Computed values

## tetragonal Ac2CaO4 (I4/mmm, tetragonal)
HSE06 results
lowest zone-centre optic mode frequency (negative when imaginary): -123.4 cm-1

## tetragonal In3P2Sb (P-4m2, tetragonal)
PET-MAD-S 1.6+D3(BJ) (machine-learned potential) results
lowest zone-centre optic mode frequency (negative when imaginary): 32.23 cm-1

## trigonal HfSe6Sn2 (P-3m1, trigonal)
rVV10 results
lowest zone-centre optic mode frequency (negative when imaginary): 16.96 cm-1

## tetragonal PdRuTi4 (P4/mmm, tetragonal)
PET-MAD-S 1.6 (machine-learned potential) results
lowest zone-centre optic mode frequency (negative when imaginary): 101.5 cm-1

## monoclinic HfO8Si2Sn (P2/m, monoclinic)
PET-OMAD-S (machine-learned potential) results
lowest zone-centre optic mode frequency (negative when imaginary): 111.2 cm-1

## tetragonal Al4As5B (I-4, tetragonal)
r2SCAN results
lowest zone-centre optic mode frequency (negative when imaginary): 125.6 cm-1
average high-frequency dielectric constant: 9.019
polarization-averaged long-wavelength refractive index: 3.003
extraordinary minus ordinary refractive index: 0.004

## cubic AlCl6Cs2Li (Fm-3m, cubic), at 1 GPa
PBEsol results
lowest zone-centre optic mode frequency (negative when imaginary): 62.37 cm-1
average high-frequency dielectric constant: 3.210
polarization-averaged long-wavelength refractive index: 1.792
extraordinary minus ordinary refractive index: 0.000

## γ-Mg2O4Si
AM05 results
lowest zone-centre optic mode frequency (negative when imaginary): 200.3 cm-1
average high-frequency dielectric constant: 3.039
polarization-averaged long-wavelength refractive index: 1.743
extraordinary minus ordinary refractive index: 0.000
experimental value: Mg2O4Si (forsterite, Pnma): refractive index = 1.66 (at 589 nm), size of the birefringence = 0.035 (at 589 nm, gamma minus alpha)

## orthorhombic MoSi6Zr2 (C222, orthorhombic)
PBEsol results
lowest zone-centre optic mode frequency (negative when imaginary): 118.8 cm-1
electron-phonon coupling constant λ: 0.253
electronic mean free path at room temperature: 12.66 nm

## Ca2La4CoNi3 (Cm), -1% biaxial strain in the (001) plane
PBEsol results
lowest zone-centre optic mode frequency (negative when imaginary): 55.10 cm-1

## rhombohedral In3O7P (R3m, rhombohedral)
PET-OMat-S (machine-learned potential) results
lowest zone-centre optic mode frequency (negative when imaginary): 37.29 cm-1

## Ca2SnI6 (C2/m)
r²SCAN+rVV10 results
lowest zone-centre optic mode frequency (negative when imaginary): 26.14 cm-1

## Nb2PdSi2 (Immm)
HSE03 results
lowest zone-centre optic mode frequency (negative when imaginary): 105.4 cm-1

## cubic CdH6IrNa (F-43m, cubic), at 2.5 GPa
LDA results
lowest zone-centre optic mode frequency (negative when imaginary): 85.80 cm-1

## rhombohedral Te2Zr (R-3m, rhombohedral), uniaxially strained by -1.2% along [11-20]
r²SCAN+D3(BJ) results
lowest zone-centre optic mode frequency (negative when imaginary): 101.8 cm-1

## corundum O3V2, biaxially strained by -2% in the (11-20) plane
r2SCAN results
remark: doubtful
lowest zone-centre optic mode frequency (negative when imaginary): 140.8 cm-1

## orthorhombic Au2Fe4Pt (Cmmm, orthorhombic)
MACE-MPA-0 (machine-learned potential) results
lowest zone-centre optic mode frequency (negative when imaginary): 33.47 cm-1

## orthorhombic Ba2Ge4Ni2SbSn (Amm2, orthorhombic), cell parameters taken from Ba2Pt2SnSbGe4
PET-OMat-S (machine-learned potential) results
lowest zone-centre optic mode frequency (negative when imaginary): 59.00 cm-1

## monoclinic CuNbO3 (C2/m, monoclinic)
r²SCAN+D3(BJ)-ATM results
lowest zone-centre optic mode frequency (negative when imaginary): 38.89 cm-1

## orthorhombic BaSi2, biaxially strained by +0.8% in the (010) plane
PBEsol results
lowest zone-centre optic mode frequency (negative when imaginary): 54.47 cm-1

## NiSi2 (Fm-3m), +3% uniaxial strain along [110], other dimensions held
r2SCAN results
lowest zone-centre optic mode frequency (negative when imaginary): 284.1 cm-1
electron-phonon coupling constant λ: 0.274
electronic mean free path at room temperature: 13.55 nm

## LiRb2TeF (P4/mmm)
PBEsol results
lowest zone-centre optic mode frequency (negative when imaginary): -287.9 cm-1

## rhombohedral S2SeTeZn4 (R3m, rhombohedral)
LDA results
lowest zone-centre optic mode frequency (negative when imaginary): 39.97 cm-1

## antifluorite Li2O, uniaxially strained by +3% along [001]
r²SCAN+D4 results
lowest zone-centre optic mode frequency (negative when imaginary): 443.1 cm-1
average high-frequency dielectric constant: 2.740
polarization-averaged long-wavelength refractive index: 1.655
extraordinary minus ordinary refractive index: -0.002
experimental value: unstrained Li2O (Fm-3m): electronic permittivity = 2.68 (infrared reflectivity); unstrained Li2O (cubic, Fm-3m): refractive index = 1.644 (at 589 nm, 298 K)

## orthorhombic B2FeMn2 (Cmmm, orthorhombic)
r2SCAN results
lowest zone-centre optic mode frequency (negative when imaginary): 200.6 cm-1

## stannite Cu2MnSe4Sn (I-42m, tetragonal), biaxially strained by -1% in the (001) plane
PBEsol results
lowest zone-centre optic mode frequency (negative when imaginary): 53.71 cm-1

## hexagonal AsAu2Ba2Sn (P-6m2, hexagonal)
MACE-MPA-0 (machine-learned potential) results
lowest zone-centre optic mode frequency (negative when imaginary): 41.61 cm-1

## Pt5Zn (P4/mmm)
PET-OMat-S (machine-learned potential) results
lowest zone-centre optic mode frequency (negative when imaginary): 47.97 cm-1

## AlC2Ta3 MAX phase, uniaxially strained by +1% along [1-100]
r2SCAN results
lowest zone-centre optic mode frequency (negative when imaginary): 49.97 cm-1

## Mg3HgTe4 (P-43m), +3% uniaxial strain along [001]
r2SCAN results
lowest zone-centre optic mode frequency (negative when imaginary): 33.67 cm-1

## tetragonal GaIr2Mg (P4/mmm, tetragonal), biaxially strained by -1.5% in the (100) plane
r2SCAN results
lowest zone-centre optic mode frequency (negative when imaginary): 89.69 cm-1

## tetragonal AgTi4 (I4/mmm, tetragonal)
HISS results
lowest zone-centre optic mode frequency (negative when imaginary): 106.7 cm-1